Task: estimate the r2SCAN result for GaAlAs2 [P3m1, No. 156].
Answer: theoretical energy gap 1.19 eV

Q: What does HSE06 give for HgNbO3 [P21/c, No. 14]?
A: The theoretical energy gap is 2.57 eV.

Experimentally, Ga2AlN3 (alloy, P63mc) has a band gap of 4.09 eV (film, photoluminescence peak).
Q: What does HSE06 give for Ga2AlN3 [P-3m1, No. 164]?
A: The theoretical energy gap is 3.02 eV.

Task: estimate the r2SCAN result for ZnCo2Al2O7 [R3m, No. 160].
Answer: theoretical energy gap 1.69 eV

Q: What does r2SCAN give for Sc2Mg [P6/mmm, No. 191]?
A: The theoretical energy gap is 0.00 eV.

Task: estimate the r2SCAN result for LaRhIr2Ga2 [Cmmm, No. 65].
Answer: theoretical energy gap 0.00 eV

Task: estimate the HSE06 result for Cs2SnGeCl6 [Fm-3m].
Answer: theoretical energy gap 1.48 eV

Experiment gives AgBiS2 (phase not stated) a band gap of 0.9 eV (reflectivity).
Q: What does an optimally tuned hybrid with spin-orbit coupling give for silver bismuth disulfide (AgBiS2) [Fd-3m, No. 227]?
A: The theoretical energy gap is 0.81 eV.

Task: estimate the HSE06 result for SrHgO2 [R-3m, No. 166].
Answer: theoretical energy gap 4.01 eV

Task: estimate the r2SCAN+U result for NiCoAlO4 [Imma, No. 74].
Answer: theoretical energy gap 1.35 eV

Measurements on InP (F-43m) find a band gap of 1.35 eV (300 K).
Q: What does r2SCAN give for rock-salt indium(III) phosphide?
A: The theoretical energy gap is 0.00 eV.

Q: What does PBE0@PBE give for Ba2HfZrO6 [P4/mmm, No. 123] (under 6 GPa pressure)?
A: The theoretical energy gap is 5.95 eV.

When Li2SrSnS4 (I-42m) is measured, the band gap is 3.1 eV (powder, optical absorption edge).
Q: What does r2SCAN give for Li2SrSnS4 [I-42m, No. 121]?
A: The theoretical energy gap is 2.98 eV.

As measured, unstrained PbSe0.5Te0.5 (alloy, Fm-3m) has a band gap of 0.3 eV (300 K, optical gap).
Q: What does HSE06@PBE give for Pb2SeTe [P4mm, No. 99] (uniaxial strain ∥ [001]: -0.5%)?
A: The theoretical energy gap is 0.63 eV.

Q: What does r2SCANh give for BaAl2Sb2O7 [R32, No. 155]?
A: The theoretical energy gap is 4.43 eV.

Q: What does HSE06 give for CsTlO2 [R-3m, No. 166]?
A: The theoretical energy gap is 2.17 eV.